First-principles data

Crystal	Space group	System	Theory	Remark	Result	measured
Lu2MgZrN4	I4/mmm	(001) surface	DFT-r2SCAN	-	γ_surf 1.32 J/m²	-
SnCu	R3̄m, no. 166	-	DFT-HSE06	-	theoretical bandgap energy 0.00 eV	-
BaPbTiNbO₆	I4/mmm, no. 139	-	DFT-HSE06	doubtful: it includes the strain energy of another functional's geometry	alloy formation enthalpy from the P4/mmm parent compounds Pb₂TiNbO₆ and Ba₂TiNbO₆ -1.373 meV per atom	-
SrMg₃Pt	P2₁/m, no. 11	-	DFT-r2SCAN	-	small-sphere absorption in water over the 400–700 nm range 27 μm²/μm³; small-sphere absorption in water over the 700–1350 nm range 4.0 μm²/μm³	-
In2GeS4	Pnma	-	r²SCAN shifted to the HSE06 gap	-	theoretical absorption onset relative to the band gap 0.70 eV; optical absorption edge at 10 μm⁻¹ (direct transitions only) 3.06 eV; α at 589 nm (direct transitions only) 3.1 per μm; maximum theoretical PV efficiency for a 0.5-micrometer-thick absorber (direct absorption only) 19.5 %	-
LuWF6	Fm-3m	-	optB88-vdW	-	heat of formation -3.00 eV atom⁻¹	-
CaCF	C2/m, no. 12	-	DFT-r2SCAN	-	bulk modulus K 68 GPa	-
Ho₂Au₂In	P4/mbm, no. 127	-	DFT-r2SCAN	-	superconducting transition temperature for μ* = 0.10 without 4f moments 1.2 K; superconducting transition temperature for μ* = 0.16 without 4f moments 0.41 K	-
Rb2Ba3Br8	C2/m	-	r²SCAN+rVV10 shifted to the HSE06 gap	-	long-wavelength refractive index 1.62; ε∞ 2.63; n(589 nm) 1.65; optical birefringence (λ → ∞) 0.016; Δn at 589 nm 0.017; νd 35	-
ordered Hg₀.₂₅Cd₀.₇₅Cl₂	R3̄m, no. 166	O substituting for Cl (OCl), site multiplicity 18, Wyckoff letter h, frac. coords 0.16 0.84 0.58	r²SCAN+rVV10 with HSE06 band edges	-	zero-phonon transition energy for electron capture by the q = 0 defect 2.11 eV; relaxation energy E_rel (electron capture, initial charge 0) 1.03 eV; mean phonon energy ħω for electron capture at q = 0 21 meV; Huang–Rhys factor (lower bound) for electron capture in the 0 charge state 47.9; classical NMP barrier (e⁻ capture, initial charge state 0) 0.29 eV; free-to-bound emission peak (radiative electron capture, initial q = 0) 1.09 eV	-
ScAu4Sn	P6/mmm	-	DFT-r2SCAN	-	volumetric mass density 13.56 g cm⁻³; mean NN distance 2.822 angstrom; a 4.746 angstrom; c-axis lattice parameter 5.974 angstrom; average distance from the Sc site to its 14 nearest neighbors 3.078 angstrom	-
MgZrTa	Cmme, no. 67	-	DFT-r2SCAN	-	energy width ΔE of the hyperbolic window 0.00 eV; mean interband ε″ (800–2500 nm) 59	-
RbBiSe₂	R3̄m, no. 166	-	r²SCAN+rVV10	-	volumetric mass density 5.94 g cm⁻³; formation energy with respect to competing phases -43 meV per atom; crystal binding energy relative to isolated atoms 3.10 eV atom⁻¹	-
BaSrZr₂O₆	Amm2, no. 38	biaxial ε∥ = +2%, (100) plane	SevenNet-0+D3(BJ) (machine-learned potential)	-	strain energy Es 10.98 meV per atom; ⟨σ∥⟩ (tension positive) 5.500 GPa	-
T′-La2CuO4	I4/mmm	-1% biaxial strain in the (001) plane	vdW-DF3-opt1	-	mean atomic volume 14.0 A^3/atom	unstrained La2CuO4 (Cmce): volume = 13.58 Å³/atom (diffraction)
Y₂MgZn₁₆	R3m, no. 160	-	DFT-r2SCAN	-	Drude plasma frequency 4.23 eV; root-mean-square Fermi velocity 7.11 ×10⁵ m/s; product of electrical resistivity ρ and carrier mean free path λ 20.4 ×10⁻¹⁶ Ω m²; min. plasma freq. 4.13 eV; highest plasma frequency ωp in any direction 4.44 eV; ρλ product along the best axis 19.6 ×10⁻¹⁶ Ω m²	-
La3ONS2	C2/m	Zr on La's site, site 4i at 0.39 0 0.05, in the growth that favours it most	r²SCAN with HSE06 band edges	further charges may be stable	formation energy in the +1 charge state with the Fermi level at the valence band maximum -0.98 eV; formation energy in the 0 charge state with the Fermi level at the valence band maximum 1.90 eV	-
Pd₃B(010) on a Ta₃N₅(001) substrate	-	-	r²SCAN+rVV10 with HSE06 band edges	this method failed a lab check: a barrier's change between two metals on one substrate	Schottky barrier Φn 0.64 eV; Schottky barrier Φp 1.59 eV	-
Cs₄ZnH₆	Cm, no. 8	-	r²SCAN + spin-orbit coupling	-	spin splitting ΔEVB 24 meV; conduction-band spin splitting 9 meV	-
LiAg2CeCl8	P2/m	-	r²SCAN+rVV10 shifted to the HSE06 gap	-	index of refraction at 589 nm along a principal axis tilted 35° from a 1.49; n (E ∥ b, λ = 589 nm) 1.64; 589 nm refractive index for polarization 31° off the c-axis 2.08	-
Al₅NAs₃Sb	Cm, no. 8	-	DFT-PBEsol	-	DOS near EF (about ±0.2 eV) 0.061 states/eV per atom	-
KH3Se2O6	Pbcn	-	r²SCAN+D4	-	heat of formation -1.12 eV atom⁻¹	formation enthalpy = -1329.1 kJ/mol, or -1.1479 eV/atom (polycrystal, 298.15 K, solution calorimetry)
Cu₂Fe₃Ti(PO₄)₆	P1, no. 1	-	r²SCAN+U	-	heat of formation -2.16 eV atom⁻¹	-
CaRu2AsP	I4mm	-	DFT-r2SCAN	-	mean Ca Bader volume 13.2 Å3; mean Ru Bader volume 17.8 Å3; mean As Bader volume 19.6 Å3; mean P Bader volume 17.3 Å3	-